First-principles data

formula	symmetry	system	method	result	experimental value
half-Heusler LiGaSi	-	-	LAK	cell volume per atom 17.2 Å3/atom	volume 18.83 Å³/atom (diffraction)
Sc4N2S3	Pnna, no. 52	-	DFT (r2SCAN)	calculated density 3.27 g/cc; energy relative to competing phases 109 meV/atom; cohesive energy Ec 5.92 eV atom⁻¹	-
ScCuO2	C2/m, no. 12	-	DFT-PBEsol	static εr 13.5	-
In2NSb	P-4m2, no. 115	-	DFT-PBEsol	computed energy band gap 0.00 eV	-
LaRuIrO6	P312, no. 149	-	DFT (r2SCAN)	magnetic moment 0.00 μ_B/atom	-
Tl2BaO4	Pnma, no. 62	-	DFT (r2SCAN)	electron DOS mass 0.21 m₀; smallest principal value of the conduction-band effective mass tensor 0.18 m₀; heaviest principal electron mass 0.27 m₀; vertical energy gap from the conduction band edge to the next band up 1.67 eV; hole DOS mass 12.89 m₀; hole effective mass in the lightest direction 3.34 m₀	-
CaLaNiN2	Cmcm, no. 63	-	DFT (r2SCAN)	calculated density 5.14 g/cc; energy relative to competing phases 127 meV/atom; cohesive energy Ec 4.99 eV atom⁻¹; DOS at EF 0.32 per eV per atom	-
MgCo2Sn	Fm-3m, no. 225	double counting: fixed, kelvin: 600	PBEsol+DMFT at 600 K with a fixed double counting	smaller of the magnetic-ion shares of the valence and conduction band edge states in DMFT, taken as 0 when no gap exists or a wide band sets it 0.0 %	-